Computed values

Within r2SCAN meta-GGA, a (101̄2) slab of Nb₃CuC₂S₂ (P3m1) is found to have a γ_surf of 1.4 J/m^2.
Within r2SCAN+U, Ca₉Y₃Co₄O₂₄ (P1) is found to have an electron DOS mass mde of 9.6 mₑ, a CB effective density of states at 300 K of 7.4e+20 per cm³, an energy separation to the next conduction band of the same spin of 0.21 eV, an energy separation to the opposite-spin conduction band minimum of 0.74 eV, a hole effective mass of 13 mₑ and a hole DOS mass mdh of 5.8 mₑ.
Within r2SCAN+rVV10, La₂ICl₅ (Cm) is found to have a net magnetization of 0.0 μ_B/atom.
Within r2SCAN+rVV10 with HSE06 band edges, Cd vacancy in zinc-blende CdSe (F-43m) (in the growth that favours it most) is found to have a defect formation energy at mid-gap of 1.68 eV.
Y₃MgAg₂ (P4/mmm) was studied in r2SCAN meta-GGA, where its second-order elastic constant C11 equals 87.0 GPa, its second-order elastic constant C12 equals 47.9 GPa, its second-order elastic constant C13 equals 46.8 GPa, its second-order elastic constant C33 equals 62.2 GPa, its second-order elastic constant C44 equals 35.5 GPa and its second-order elastic constant C66 equals 35.3 GPa.
Within r2SCAN meta-GGA, a (100) slab of YNiPb (Pnma) (Y termination above NiPb) is found to have a directionally averaged tensile surface stress of 1.0 N/m.
Within r2SCAN+rVV10, Ti₂GeC MAX phase (P6₃/mmc) is found to have an elastic stiffness constant C33 of 321 GPa, an elastic stiffness constant C44 of 129 GPa and an elastic stiffness constant C66 of 113 GPa.
MnN (F-43m) (double counting: fixed, bands: pbesol, kelvin: 600) was studied in PBEsol+DMFT at 600 K with no U on the anions and a fixed double counting, where its smaller of the magnetic-ion shares of the valence and conduction band edge states in DMFT, taken as 0 when no gap exists or a wide band sets it equals 0.00 %.
EuLaPd2Sb2 (P-3m1) was studied in HSE06 hybrid DFT, where its bulk modulus K equals 69 GPa.
Ba₂Au₄ZnGaIn₂ (C222) was studied in MACE-MPA-0 (machine-learned potential) (remark: without LO-TO splitting), where its maximum zone-center phonon frequency (no LO-TO splitting) equals 135 1/cm.
AgAlS₂ (P3m1) ([112̄0] axis strained uniaxially by +1%) was studied in HSE06 hybrid DFT, where its computed energy band gap equals 2.9 eV. When unstrained AgAlS2 (I-42d) is measured, the band gap is 3.13 eV (single crystal, room-temperature gap).
Within HSE06 + SOC, holes in Ba₂CaIn₂As₄ (C2/m) is found to have a thermopower at 300 K for a doping level of 1e+18 cm⁻³ of 572 uV/K, a thermopower at 300 K for a doping level of 1e+19 cm⁻³ of 374 uV/K, a thermopower at 300 K for a doping level of 1e+20 cm⁻³ of 185 uV/K and a thermopower at 300 K for a doping level of 1e+21 cm⁻³ of 39 uV/K.
spinel ZnCr2S4 (Fd-3m) was studied in AM05, where its elastic stiffness constant C33 equals 139 GPa, its elastic stiffness constant C44 equals 42.3 GPa and its elastic stiffness constant C66 equals 42.3 GPa.
A (001) slab of Zr₅Se₄ (I4/m) (7.2 Å thin film) was studied in r2SCAN meta-GGA, where its average nearest-neighbour interatomic distance equals 2.687 Å, its extent of the slab's atomic coordinates along the surface normal equals 5.726 Å and its minimum distance between any two atoms equals 2.606 Å.
Within r2SCAN+U, CoFeVO₄ (P4₁) is found to have a G of 69 GPa and a Young's modulus of 184 GPa.
Mg4PtSn (C2/c) was studied in r2SCAN meta-GGA, where its average Bader charge of Mg equals 1.46 e, its average Bader charge of Pt equals -3.06 e and its average Bader charge of Sn equals -2.77 e.